According to r2SCAN, Pd2Pt6Cu (space group P-6m2) has a real relative permittivity (n² − k²) at 633 nm of -18 and an imaginary part of the dielectric function at 633 nm of 19. According to r2SCAN+rVV10, RbPbI2F (space group P4/mmm) has a computed Eg^dir (with SOC) of 0.77 eV. According to HSE06, Gd8MnAl7O24 (space group No. 2) (remark: the magnetic order is undecided) has a total magnetic moment per atom of 0.60 Bohr magnetons per atom. At the r2SCAN level, PdCu2Zn2 (space group No. 71) shows a magnitude of e²qQ/h at the Cu site of 4.28 MHz, a highest ν_NQR(Cu) of 2.15 MHz, an electric field gradient (EFG) Vzz at zinc nuclei of 4.05 ×10²¹ V/m², an asymmetry parameter of the electric field gradient at Zn of 0.00, a magnitude of e²qQ/h at the Zn site of 12.0 MHz and a highest ν_NQR(Zn) of 3.59 MHz. At the PBEsol level, Ga2B4As3Sb3 (space group No. 156) (ε_biax = +2% in the (0001) plane, all other strains zero) shows a lowest zone-centre optic mode frequency (negative when imaginary) of 47.92 cm-1. At the PBE0 level, double perovskite Ca2AlTaO6 shows a computed smallest direct gap of 6.77 eV. According to HSE06, ScSn2TaO6 (space group P4/mmm) has a computed bandgap of 2.44 eV. At the HSEsol level, Ta5Cr (space group No. 12) (uniaxial [001] strain of -2%) shows an electronic DOS in a window of about ±0.2 eV centered on the Fermi energy of 0.878 states/eV per atom, a strain energy per atom of 4.058 meV/atom and a uniaxial stress (tension positive) of -3.745 GPa. At the r2SCAN+rVV10 level, Tl2DyInI6 (space group R3) shows an electric field gradient (EFG) Vzz at indium nuclei of 1.78 ×10²¹ V/m², an asymmetry parameter of the electric field gradient at In of 0.00, a magnitude of e²qQ/h at the In site of 33.1 MHz and a highest ν_NQR(In) of 5.52 MHz. According to r2SCAN, Mo2CoRh5 (space group No. 38) has a logarithmic derivative of the magnetic moment with respect to volume of 1.46 and an inverse volume compressibility of 277 GPa. According to r2SCAN, FePt2Cu (space group No. 139) has a PDOS(EF) of iron 3d orbitals per eV per atom of Fe of 0.55, a PDOS(EF) of platinum 5d orbitals per eV per atom of Pt of 0.26 and a PDOS(EF) of copper 3d orbitals per eV per atom of Cu of 0.14. According to r2SCAN+rVV10 with HSE06 band edges, R-3m PtCoO2(0001) on R-3c Al2O3(11-23), fit 2 (remark: this method failed a lab check: a barrier's change between two metals on one substrate) has a Schottky barrier Φn of 4.17 eV and a Schottky barrier Φp of 4.03 eV. According to r2SCAN, BeSiAsP (space group Cc) has a root-mean-square displacement of beryllium atoms along a at 298 K of 0.087 angstrom, a square root of the b-axis mean-square displacement of Be at 298 K of 0.087 angstrom, a u_rms of Be along c at 298 K of 0.088 angstrom, a root-mean-square displacement of silicon atoms along a at 298 K of 0.073 angstrom, a square root of the b-axis mean-square displacement of Si at 298 K of 0.073 angstrom and a u_rms of Si along c at 298 K of 0.072 angstrom. At the MACE-MPA-0 (machine-learned potential) level, Fe2Al3 (space group No. 139) shows a bulk modulus B of 149 GPa. According to r2SCAN, Gd2USe5 (space group No. 62) has an electric field gradient (EFG) Vzz at gadolinium nuclei of 7.24 ×10²¹ V/m², an asymmetry parameter of the electric field gradient at Gd of 0.90, a magnitude of e²qQ/h at the Gd site of 222 MHz and a highest ν_NQR(Gd) of 125 MHz. Experiment gives Ge3N4 (phase not stated) a formation enthalpy of -63 kJ/mol. At the r2SCAN level, Ge3N4 (space group No. 65) shows an enthalpy of formation of 0.07 eV per atom. Experiment gives CrPt3 (Pm-3m) an ordered moment of 2.88 μB (for Cr, polarized neutron diffraction). According to HSE06, L12 CrPt3 (space group Pm-3m) has an electronic DOS in a window of about ±0.4 eV centered on the Fermi energy of 0.908 states/eV per atom, a spin polarisation in the vicinity of the Fermi level of 42.08 % and a largest on-site spin moment of 3.396 μ_B. At the r2SCAN+rVV10 level, the Ag (001)–molybdenum disilicide-structured WSi2 (001) interface shows a reversible work per unit area to separate the interface into two free surfaces of 2.32 J/m^2, a W_adh (upper limit 2 × metal surface energy) of 2.32 J/m^2, a wetting angle of 38 degrees and an equilibrium interfacial distance d0 of 2.01 angstrom. According to r2SCAN, Zr2Nb4Au3C3 (space group C2/c) has a N(EF) including spin-orbit coupling of 0.55 per eV per atom. At the r2SCAN level, Ba3PtAl10O20 (space group C2/m) shows an average Bader volume per Ba atom of 23.7 Å3, an average Bader volume per Pt atom of 12.3 Å3, an average Bader volume per Al atom of 3.5 Å3 and an average Bader volume per O atom of 15.3 Å3. At the an estimate of Ce³⁺'s light (r2SCAN+U ΔSCF and a learned potential's force constants, scaled to measurement) level, Li2Sr3Al2ON4 (space group P21/c) shows an estimated Ce³⁺ 5d–4f photoluminescence (PL) energy of 1.78 eV. At the r2SCAN+U level, LiV2O4 (space group R-3m) shows a total magnetic moment per atom of 0.43 Bohr magnetons per atom. At the r2SCAN+rVV10 level, C16H12N8Zn (space group C2/c) shows a DOS effective mass md* of the conduction band of 15 m0, a Nc at 300 K of 1.5e+21 per cm³, an energy separation to the next conduction band of 0.00 eV, an effective mass of a hole (m*h) of 16 m0, a valence band DOS mass of 14 m0 and a valence band effective density of states Nv at 300 K of 1.3e+21 per cm³. At the r2SCAN+U level, Mn5W(PO4)6 (space group P1) shows an elastic constant C45 of 9.1 GPa, an elastic constant C46 of 2.5 GPa and an elastic constant C56 of -2.7 GPa.